compound & space group & case & functional & calculated energy gap [eV] & expt. \\
\hline
monoclinic lanthanum yttrium nitride (La5YN6) & C2/m, #12 & - & HSE06 & 0.82 & - \\
rhombohedral Po2Bi2S & R-3m, #166 & - & HSEsol & 0.17 & - \\
orthorhombic strontium bismuth antimonide (Sr5Bi2Sb2) & Cmce, #64 & - & r2SCAN+rVV10 & 0.07 & - \\
SnMo3S6Te2 & P3m1 & - & rMS-RPBEl & 0.00 & - \\
hexagonal PdAu6Sn intermetallic & P-6m2, #187 & - & HSE06 & 0.00 & - \\
γ-nitrogen (N) & - & - & HSE06 & 9.18 & N2 (Pa-3): optical gap 8.5 eV (film, 6 K, VUV absorption) \\
monoclinic TaNb2Ni2Al7 intermetallic & Cm, #8 & ε_biax = -1% in the (100) plane & PBEsol & 0.00 & - \\
cubic MnRuAl2 intermetallic & Fm-3m, #225 & - & r2SCAN & 0.00 & - \\
tetragonal lanthanum nickel phosphide (LaNi2P2) & I4/mmm, #139 & ε_biax = +1% in the (001) plane & HSEsol+SOC & 0.00 & unstrained LaNi2P2 (I4/mmm): band gap 0 eV (a metal, no gap) \\
hexagonal iron silicide (Fe3Si) & P63/mmc, #194 & - & r2SCAN+SOC & 0.00 & Fe3Si (Fm-3m): band gap 0 eV (metallic, no gap) \\
RbMgMnCl5 & C2/c & - & HSE06 & 5.72 & - \\
monoclinic NaSH·H2O & C2/m, #12 & - & HSE06 & 4.78 & - \\
triclinic VKOBr3Cl & P1, #1 & - & TM & 0.94 & - \\
rhombohedral scandium yttrium oxide (ScYO2) & R-3m, #166 & in the unit cell of LaYO2 & TM & 0.00 & - \\
Tutton salt K2Zn(SeO4)2·6H2O & - & - & HSE06 & 6.05 & - \\
orthorhombic lithium magnesium bromide (Li2MgBr4) & Cmmm, #65 & - & HSE06 & 5.80 & - \\